Simulation summary

compound; space group; case; functional; remark; result; experiment
Ba2Au3GaGe4; P-4m2; -; DFT (r2SCAN); -; "states at the Fermi level per eV per atom of its element (Ba 5d) 0.36; states at the Fermi level per eV per atom of its element (Au 5d) 0.13; states at the Fermi level per eV per atom of its element (Ga 4s) 0.072; states at the Fermi level per eV per atom of its element (Ga 4p) 0.16; states at the Fermi level per eV per atom of its element (Ge 4s) 0.043; states at the Fermi level per eV per atom of its element (Ge 4p) 0.52"; -
ordered Cd₀.₆Zn₀.₄Se₀.₄Te₀.₆; Imm2; +2% biaxial strain in the (010) plane, other dimensions held; DFT (r2SCAN); -; lowest optical phonon at the zone centre (negative if imaginary) 31.50 cm⁻¹; -
Cr₂CdSe₄ spinel; -; -; PBE0; -; volume 22.5 Å³ per atom; volume 22.12 Å³/atom (diffraction)
(010) In₂CuSe₃Cl surface; Cm; 4.1 Å film; DFT (r2SCAN); -; surface ionization energy 5.46 eV; -
Ta₂SiSeTe; P3m1; +1% uniaxial strain along [1-100]; rev-vdW-DF2; -; "density of states within about 0.2 eV of the Fermi level 0.273 states/eV per atom; energy relative to the unstrained cell 0.823 meV/atom; uniaxial stress, positive in tension 1.250 GPa"; -
manganese vanadium oxide Mn₂VO₅; C2/c; -; r²SCAN+U, with PBEsol+U's ε∞; -; "highest vibration at Γ, with the longitudinal shift 907 cm⁻¹; static birefringence 0.77"; -
CuBiSb2; P-3m1; -; r²SCAN+rVV10; -; "density 8.46 g/cm³; energy above competing phases 134 meV/atom; cohesive energy 2.94 eV/atom; states at Fermi level 0.43 per eV per atom"; -
Fe-Co-Pd compound Fe₂Co₂Pd₃; R3m; +0.8% biaxial strain in the (0001) plane; hybrid DFT (HSE06); -; magnetic moment 1.65 μB per atom; -
In8SnBi2; Immm; -; DFT (r2SCAN); -; "nearest neighbours (In–In) 3.08 Å; nearest neighbours (In–Sn) 3.11 Å; nearest neighbours (In–Bi) 3.16 Å"; -
HfTaMo2; Fm-3m; -; DFT-PBEsol; -; bulk modulus 207 GPa; -
K4AgBr6; P4/mnc; -; r²SCAN+rVV10; -; electron effective mass 0.67 electron masses; -
monolayer MoSe₂/Y(101̄0) interface; -; -; r²SCAN+rVV10; the sheet didn't stay whole; "unrelaxed work of separation 2.19 J/m²; spacing 2.05 Å; work function of the contact 3.49 eV; change of vacuum level on adding the sheet 1.17 eV"; -
ordered Ti₂Ta₀.₅Nb₀.₅P; Amm2; -; DFT-PBEsol; -; "longitudinal speed of sound in a polycrystal 6.516 km/s; transverse speed of sound in a polycrystal 3.604 km/s; elastic Debye temperature 483.4 K"; -
scandium iodide ScI₃; R3̄; at 300 K; r²SCAN+rVV10; -; "frequency below which heat is carried in 100 nm grains (50%) 34 cm-1; frequency below which heat is carried in 100 nm grains (90%) 81 cm-1"; -
AlCuSeS; I2₁2₁2₁; -; DFT (r2SCAN); -; "electron Frohlich coupling 0.297; electron polaron binding 14 meV; electron polaron mass 0.24 m_e; hole Frohlich coupling 0.635; hole polaron binding 30 meV; mean longitudinal polar phonon 47 meV"; -
ytterbium indium bromide YbInBr₄; P2/m; -; r²SCAN+rVV10; -; formation energy -1.51 eV per atom; -
NpNa₂GeO₆; P4₂/m; -; DFT (r2SCAN); -; "distance to the next valence band of its spin 0.00 eV; distance to the valence top of the other spin 0.91 eV"; -
Ba₂OTe; P4/nmm; -; DFT (r2SCAN); -; formation energy -2.25 eV per atom; -
ordered Ga₀.₂₅Al₀.₇₅As; P4̄3m; -; derived from AMSET without the carriers' screening of phonons (r²SCAN's bands fitted to HSE06's, with spin-orbit coupling), and from the phonons' Boltzmann equation (r²SCAN); -; peak figure of merit with electrons at 600 K for the lattice scaled from 300 K 0.075; -
Ba₂SeF₂; I4/mmm; -; r²SCAN+rVV10; -; "rms displacement along one axis at 298 K (Ba) 0.100 Å; rms displacement along one axis at 298 K (Se) 0.109 Å; rms displacement along one axis at 298 K (F) 0.113 Å"; -
ordered MgTe₀.₅Se₀.₅; P3m1; Li dopant on a Mg site, site 1a at 0 0 0; r²SCAN+rVV10 with HSE06 band edges; further charges may be stable; "transition level above valence band (0/-1) 0.54 eV; transition level below conduction band (0/-1) 2.12 eV"; -
Ba3(PSe4)(PO4); P-1; -; DFT (r2SCAN); -; "density 4.72 g/cm³; energy above competing phases -1 meV/atom; cohesive energy 4.87 eV/atom"; -
SrOCl; C2/m; -; rVV10; -; calculated band gap 2.43 eV; -
Ta-W compound TaW₇; P4/mmm; -; DFT (r2SCAN); -; "percent change of axes for 1 percent of volume (a) 0.33; percent change of axes for 1 percent of volume (c) 0.34"; -
RbIn2AcBr6; R3; -; hybrid DFT (HSE06); -; calculated band gap 3.91 eV; -
Cs3La(AsO4)2; P-3m1; -; DFT (r2SCAN); -; calculated least direct gap 4.87 eV; -
ordered Ga₀.₅Al₀.₅Se; P6̄m2; -; rev-vdW-DF2; -; "onset of strong absorption (10 per μm) 2.631 eV; reflectance at 589 nm 28.67 %; refractive index at 589 nm 3.303; extinction coefficient at 589 nm 0.073; refractive index at 193 nm 2.020; extinction coefficient at 193 nm 2.367"; -
WZ InAs; -; C dopant on an As site, in the growth that favours it most; r²SCAN+rVV10 with HSE06 band edges; -; "formation energy with Fermi level at valence band top (charge 0) 2.81 eV; formation energy with Fermi level at valence band top (charge -1) 2.86 eV"; -
thallium cobalt fluoride Tl₃Co₂F₇; C2; -; r²SCAN+U+rVV10; -; "energy above hull 1 meV/atom; density 7.84 g/cm³; formation energy with spin-orbit coupling -2.098 eV/atom"; -
MnBa₂TeO₆; Fm3̄m; -; r²SCAN+U; -; "energy above hull 0.0 meV/atom; density 6.59 g/cm³; formation energy with spin-orbit coupling -2.407 eV/atom"; -
vanadium rhenium silicide V₃Re₄Si; Pmmm; -; hybrid DFT (HSE06); doubtful: it includes the strain energy of another functional's geometry; formation energy -0.51 eV per atom; -
rubidium mercury ruthenium oxide RbHgRu₂O₈; C2/m; -; DFT (r2SCAN); -; electron effective mass 5.60 electron masses; -